DFT results

Crystal  Space group  System  Theory  Result  expt.
La3InS6  Cmc2_1, no. 36  -  r2SCAN+rVV10  m_e* (DOS) 3.5 m_0; electron effective density of states (Nc) at 300 K 1.6e+20 per cm³; energy of the next conduction band above the lowest one 0.00 eV; hole effective mass 1.9 m_0; density-of-states mass m_d* for holes 3.8 m_0; N_V (300 K) 1.8e+20 per cm³  -
antimony oxysulfide (Sb2OS2)  P4/nmm, no. 129  -  HSE06+D3  calculated minimum direct energy gap 0.40 eV; mass density 5.64 g/cc; signed distance to the hull of all other phases (positive above) 61 meV atom⁻¹  Sb2OS2 (kermesite, P-1): density = 4.6 g/cm³
LaInWO6  P312, no. 149  -  evGW@r2SCAN  calculated energy gap 5.0 eV  -
Ta2C(0001) [P-3m1]/SrP(10-10) [P-62m] junction  -  -  r2SCAN+rVV10  minimum interfacial distance 2.56 Å; interface dipole 2.78 eV  -
V3RhIr2  P4/mmm, no. 123  -  r2SCAN  electric field gradient (EFG) V_zz at rhodium nuclei 4.38 ×10²¹ V/m²; EFG asymmetry (Rh) 0.00  -
ZrAuGe2  I4/mmm, no. 139  -  r2SCAN  G-modulus 53.8 GPa; modulus of elasticity in tension 141 GPa; Poisson's ratio (μ) 0.31; mass density 9.93 g/cc; B 122 GPa; elastic anisotropy index Aᵁ 0.35  -
Y2NiRhB2N2  P-4m2, no. 115  -  r2SCAN  calculated energy gap 0.0 eV  -
SrCa2PN  P4/mmm, no. 123  n-type conduction  HSE06 with spin–orbit coupling  thermoelectric power (TEP) at 900 K with doping of 1e+18 per cubic centimetre -518 μV/K; thermoelectric power (TEP) at 900 K with doping of 1e+19 per cubic centimetre -323 μV/K; thermoelectric power (TEP) at 900 K with doping of 1e+20 per cubic centimetre -155 μV/K  -
tellurium tetrafluoride (TeF4)  C2/c, no. 15  -  r2SCAN+rVV10  formation energy relative to the convex hull 53 meV atom⁻¹; E_coh 3.43 eV per atom; mass density 4.29 g/cc; heat of formation with spin-orbit effects included -2.205 eV per atom  TeF4 (P212121): formation enthalpy = -1032.2 kJ/mol (298 K); TeF4 (orthorhombic, P212121): density = 4.21 g/cm³ (single crystal, from lattice constants, X-ray diffraction)
lutetium metaphosphate (LuP3O9)  Cc, no. 9  -  HSE06  calculated minimum direct energy gap 7.67 eV; calculated band gap with SOC 7.64 eV; calculated smallest same-k valence-to-conduction gap with SOC 7.66 eV  -
La10OSe14  I41/acd  -  r2SCANh  calculated energy gap 2.4 eV  -
Ag2GaAlSe4  I-4  Ag vacancy, site 2c at 0 0.5 0.25  r2SCAN+rVV10 with HSE06 band edges  transition level ε(0/−1) measured from the VBM 0.08 eV; transition level ε(0/−1) measured down from the CBM 1.80 eV  -
FeNi6Zn2  P-62m  -  r2SCAN  reflectivity at 450 nm 60 %; reflectivity at 550 nm 61 %; reflectivity at 633 nm 62 %; reflectivity at 650 nm 62 %  -
SrMg2Zn  Cmcm, no. 63  -  r2SCAN  average QTAIM charge of Sr 1.25 e; average QTAIM charge of Mg 0.77 e; average QTAIM charge of Zn -2.79 e  -
TiSn2O4  P4_2/mbc, no. 135  -  r2SCAN  phonon contribution to the Helmholtz free energy (T = 50 K) 56 meV atom⁻¹; phonon contribution to the Helmholtz free energy (T = 100 K) 54 meV atom⁻¹; phonon contribution to the Helmholtz free energy (T = 200 K) 41 meV atom⁻¹; phonon contribution to the Helmholtz free energy (T = 298 K) 20 meV atom⁻¹; phonon contribution to the Helmholtz free energy (T = 600 K) -81 meV atom⁻¹; phonon contribution to the Helmholtz free energy (T = 1000 K) -272 meV atom⁻¹  -
MnCo2Ni9  I4/mmm, no. 139  ordered, space group I4/mmm, 56% unlike pairs  PBEsol  mean atomic volume 11 Å³/atom  -
maleevite (BaSi2B2O8)  -  n-type conduction  r2SCAN with spin–orbit coupling  peak relaxation-time-normalized power factor at 300 K 3.0 ×10¹⁰ W/(m K² s); peak relaxation-time-normalized power factor at 600 K 8.1 ×10¹⁰ W/(m K² s); peak relaxation-time-normalized power factor at 900 K 14 ×10¹⁰ W/(m K² s)  -
Pm-3m Ti3InN(100) on P-4m2 InGaSb2(001) [zincblende (100)]  -  -  r2SCAN+rVV10  minimum interfacial distance 2.60 Å; interface dipole -0.74 eV  -
MgTaIr2  P4/mmm, no. 123  -  LDA  DOS near E_F (about ±0.2 eV) 0.581 states/eV per atom; average Fermi velocity 5.646 10⁵ m/s  -
MgSi10C10  P3m1, no. 156  -  HSE06  calculated energy gap 1.4 eV  -
Ge6TiTe8  R-3, no. 148  -  rev-vdW-DF2  mean atomic volume 30 Å³/atom  -
SrCa2Zn  P4mm, no. 99  -  r2SCAN  position of the reflectivity dip 460 nm; reflectance at the dip 43 %  -
wurtzite CdTe  P63mc  -  r2SCAN+rVV10  calculated energy gap 1.2 eV  CdTe (P63mc): band gap = 1.47 eV (film, UV-Vis absorption)
KLiGa2H8  R-3, no. 148  -  r2SCAN  electric field gradient (EFG) V_zz at potassium nuclei 0.94 ×10²¹ V/m²; EFG asymmetry (K) 0.00; abs(C_Q) for K 1.37 MHz; highest K NQR frequency 0.686 MHz; electric field gradient (EFG) V_zz at lithium nuclei -0.011 ×10²¹ V/m²; EFG asymmetry (Li) 0.00  -